- orthorhombic ScPt₂Ga (Cmcm, no. 63): mBEEF DOS within ~0.2 eV of EF 0.443 states/eV per atom
- Mn2Au2O5 (R-3m): r²SCAN+U (remark: the magnetic order is undecided) magnetization M 0.58 μB per atom
- rhombohedral Ti₃NbC₂N₂ (R3̄m, no. 166): r2SCAN volumetric mass density 5.93 g/cm^3, decomposition energy (negative if stable) 21 meV per atom, atomisation energy per atom 7.04 eV atom⁻¹, DOS at the Fermi level 0.37 per eV per atom
- monoclinic Cs₂NaVSe₄ (P2₁/m, no. 11): r²SCAN + spin-orbit coupling spin splitting of the valence band 0.00 meV, spin-splitting coefficient αVB 0.00 eV Å, conduction-band spin splitting 0.00 meV, conduction band spin splitting parameter αc 0.00 eV Å
- orthorhombic Co₃VSe₂S₂ (Cmm2, no. 35): r2SCAN magnetization M 0.00 μB per atom
- monoclinic Ba₂CrO₅ (C2/m, no. 12): HSE06 calculated bandgap 2.35 eV
- monoclinic Mn₂GaC (C2/m, no. 12): PBEsol (remark: doubtful: it relaxed to a cell whose proportions differ from the given one's by over 8%) c12 137.8 GPa, c13 117.9 GPa, c33 304.7 GPa, c44 59.36 GPa, largest atomic spin magnetic moment 1.656 μ_B, ν_VRH 0.323; vs measured: Mn2GaC (P63/mmc): ordered moment 1.51 μB (film, 150 nm, for Mn, 300 K, neutron diffraction)
- orthorhombic Ba₄ZnCd (Cmmm, no. 65), biaxially strained by -4.5% in the (001) plane: HSE06 DOS within ~0.2 eV of EF 0.846 states/eV per atom, E_strained − E_unstrained 20.15 meV per atom, ⟨σ∥⟩ (tension positive) -1.653 GPa
- YAu6In (C2/m): r2SCAN elastic modulus c46 -6.4 GPa
- monteponite (cadmium monoxide), carbon at an interstitial site (Cᵢ): a hydrogen-like model (on r²SCAN's band mass) (remark: a hydrogen-like estimate) distance of the deepest charge transition level from the closer band edge 0.11 eV
- tetragonal Pt₂AgGa (I4/mmm, no. 139): HSE06 volume 15.3 Å³/atom
- Ag8BiTe6 (R-3): r²SCAN+rVV10 density of states at the Fermi level with spin-orbit coupling 0.42 per eV per atom